Computed values

| Crystal | Space group | System | Functional | Remark | Highest Γ-point phonon frequency [cm^-1] | measured |
|---|---|---|---|---|---|---|
| hexagonal Pr$_4$NS$_3$Cl$_3$ | #186 | - | r2SCAN meta-GGA | without LO-TO splitting | 511 | - |
| rhombohedral KBiSe$_2$ | #160 | 4.5 GPa | GGA-PBEsol | without LO-TO splitting | 179 | - |
| FeB | Cmcm | +2.4% biaxial strain in the (001) plane, other dimensions held | GGA-PBEsol | without LO-TO splitting | 731 | - |
| orthorhombic GeO | #31 | - | r²SCAN+rVV10 | without LO-TO splitting | 619 | - |
| SrMgPdSi2 | I-4m2 | - | HSE06 hybrid DFT | without LO-TO splitting | 393 | - |
| chalcomenite (CuSeO$_3$·2H$_2$O) | - | - | r2SCAN meta-GGA | without LO-TO splitting | 3631 | - |
| monoclinic Cu$_2$TiF$_8$ | #12 | - | r2SCAN meta-GGA | without LO-TO splitting | 633 | - |
| CdHgZn2Se4 | P-42m | - | r2SCAN meta-GGA | without LO-TO splitting | 198 | - |
| BaRuAs | P4/nmm | on the lattice of BaRuP | GGA-PBEsol | without LO-TO splitting | 281 | - |
| monoclinic CdHgSeTe | #6 | - | Stillinger-Weber (force field) | without LO-TO splitting | 233 | - |
| triclinic CuGeF$_6$ | #2 | -1.5% (001) biaxial strain, out-of-plane dimension fixed | SevenNet-0 (machine-learned potential) | without LO-TO splitting | 588 | - |
| Hg2SnGeP4 | I-4 | - | PET-OMat-S (machine-learned potential) | without LO-TO splitting | 342 | - |
| Ag2CdSiS4 | Pmn21 | +2.4% biaxial strain in the (010) plane | GGA-PBEsol | without LO-TO splitting | 504 | - |
| hexagonal KCoP$_3$O$_9$ | #188 | - | r²SCAN+U | without LO-TO splitting | 1346 | - |
| rhombohedral MoS$_2$ | - | - | r²SCAN+rVV10 | without LO-TO splitting | 469 | MoS2 (P63/mmc): highest zone-centre phonon 470 cm⁻¹ (300 K, infrared reflectivity) |
| hexagonal SrAuAs | #187 | lattice parameters set to SrAuP values | PET-MAD-S 1.6 (machine-learned potential) | without LO-TO splitting | 197 | - |
| tetragonal Pd$_3$CuSn$_2$ | #123 | - | HSE12s | without LO-TO splitting | 170 | - |
| WS2 | - | sheet | PET-OMat-S (machine-learned potential) | without LO-TO splitting | 425 | - |
| CrB4 | Pnnm | - | r2SCAN meta-GGA | without LO-TO splitting | 950 | - |
| rhombohedral LuFClI | #160 | - | rVV10 | without LO-TO splitting | 336 | - |
| CdHg3ZnSe5 | Imm2 | at 2 GPa | PET-MAD-S 1.6 (machine-learned potential) | without LO-TO splitting | 209 | - |
| trigonal SrBi$_2$O$_6$ | #162 | +4.5% (10$\bar{1}$0) biaxial strain, out-of-plane dimension fixed | PET-MAD-S 1.6 (machine-learned potential) | without LO-TO splitting | 534 | - |
| rhombohedral ordered ZnS$_{0.8}$Te$_{0.2}$ | #160 | 4.5 GPa | SevenNet-0+D3(BJ) (machine-learned potential) | without LO-TO splitting | 323 | - |
| trigonal W$_3$MoSe$_2$Te$_6$ | #156 | -1.2% uniaxial deformation along [1$\bar{1}$00] | rVV10 | without LO-TO splitting | 276 | - |
| orthorhombic BaScLiSSe$_2$ | #63 | +2% (100) biaxial strain, out-of-plane dimension fixed | GGA-PBEsol | without LO-TO splitting | 433 | - |
| orthorhombic CsLi$_2$Cl$_3$ | #60 | - | r²SCAN+rVV10 | without LO-TO splitting | 431 | - |
| D019 Fe$_3$Ga | - | +1.6% strain along [0001], no Poisson relaxation | PET-OMat-S (machine-learned potential) | without LO-TO splitting | 279 | - |
| monoclinic Cu$_2$Ge$_2$AsP$_3$ | #5 | - | r2SCAN meta-GGA | without LO-TO splitting | 358 | - |
| monoclinic HgYOSe | #5 | lattice parameters set to HgBiOSe values | GGA-PBEsol | without LO-TO splitting | 503 | - |
| rhombohedral CdNi$_2$TeO$_6$ | #146 | - | r²SCAN+U | without LO-TO splitting | 686 | - |
| 1T-TiS2 | P-3m1 | - | GFN1-xTB (tight binding) | doubtful: it relaxed to a cell whose proportions differ from the given one's by over 8%; without LO-TO splitting | 312 | - |
| tetragonal WZnAl$_2$ | #119 | 5 GPa | r2SCAN meta-GGA | without LO-TO splitting | 384 | - |